Calculations on RbVBP<sub>2</sub>O<sub>8</sub>(OH) (space group P2<sub>1</sub>/c) with r2SCAN+U yield a T<sub>C</sub> of 1.9 K, a magnetic transition temperature (MFA) of 7.6 K, a Curie-Weiss temperature θ<sub>CW</sub> of 7.6 K and a bandwidth of the spin-wave dispersion of 4.4 meV.

Calculations on Magnéli phase V<sub>4</sub>O<sub>7</sub> with PBEsol yield a magnetization M of 0.55 Bohr magnetons per atom.

Calculations on perovskite SrFeO<sub>3</sub> (uniaxially strained by +4.5% along [001]) with HISS (remark: without LO-TO splitting) yield a highest Γ-point phonon frequency of 565 cm^-1. When unstrained SrFeO3 (cubic perovskite, Pm-3m) is measured, the highest zone-centre phonon is 559 cm⁻¹ (300 K, far-infrared ellipsometry).

Calculations on intermetallic AgCu<sub>2</sub>Al<sub>4</sub> (space group R-3m) (8 GPa) with r2SCAN+rVV10 yield an electronic density of states near the Fermi level (within about 0.2 eV) of 0.255 states/eV per atom.

With HSE06, we obtain for Nb2PdS6 (space group C2/m) a computed E<sub>g</sub> of 0.00 eV.

Calculations on intermetallic Ag<sub>3</sub>Co (space group I4/mmm) with PBEsol (remark: not the ground state) yield a ΔE<sub>f</sub> of 0.37 eV/atom.

Calculations on BaSrOTe (space group Pma2) (2/2 SL) with GAM yield a hole effective mass m<sub>h</sub>* harmonically averaged over directions of 0.783 m₀.

With r2SCAN+rVV10, we obtain for intermetallic NaMg<sub>4</sub>Bi<sub>3</sub> (space group R-3m) a hull distance of 0.0 meV per atom, a cohesive energy (E<sub>coh</sub>) of 2.39 eV/atom, a crystal density of 5.27 g/cm3 and a DFT+SOC formation energy of -0.365 eV/atom.

Calculations on SrGeN2 (space group P21/c) with HSE06 yield a computed E<sub>g</sub> of 3.94 eV.

Calculations on N on Pb's site in Ca2Pb (space group Pnma) (in the growth that favours it most) with r2SCAN with HSE06 band edges yield a ΔH<sub>f</sub> (E<sub>F</sub> = E<sub>VBM</sub> + E<sub>g</sub>/2) of 1.81 eV.

Calculations on Se<sub>Zn</sub> in magnesium zinc selenide MgZnSe<sub>2</sub> (space group Pmn2<sub>1</sub>) with HSE06 yield a (-1/-2) charge transition level above the VBM of 2.35 eV and a (-1/-2) charge transition level below the CBM of 0.63 eV.

With r2SCAN, we obtain for intermetallic ScAg<sub>2</sub>In (space group Fm-3m) a plasma energy ħω_p of 4.7 eV, a v<sub>F</sub>,rms of 0.63 ×10⁶ m/s, an Allen–Dynes logarithmically averaged phonon energy of 9.3 meV, a root-mean-square phonon energy ħω_2 weighted by electron–phonon coupling of 14 meV, a λ⟨ω²⟩ of 62 meV² and a phonon energy at 50% of the integrated e-ph coupling strength λ of 8.6 meV.

Calculations on BaAgAu2Ga (space group I-4m2) with r2SCAN (remark: metallic, and in good metals electrons carry most of the heat) yield a Pugh's ductility index (B/G) of 5.31, a longitudinal acoustic velocity of 2.90 km s⁻¹, a transverse wave speed c<sub>T</sub> of 1.12 km s⁻¹, an average acoustic velocity of 1.28 km s⁻¹, a Debye temperature θ<sub>D</sub> of 132 K and a minimal lattice thermal conductivity (k<sub>min</sub>) of 0.35 W m-1 K-1.

With revTPSS, we obtain for intermetallic VTa (space group P4/nmm) a mean atomic volume of 15.5 Å3/atom.

Calculations on Mg3BeGa4Mo3O16 (space group P63mc) (no spin) with HSE06 yield a mean atomic volume of 10.3 Å3/atom.

With r2SCAN+rVV10, we obtain for bobierrite (Mg<sub>3</sub>(PO<sub>4</sub>)<sub>2</sub>·8H<sub>2</sub>O) a C46 of -1.4 GPa.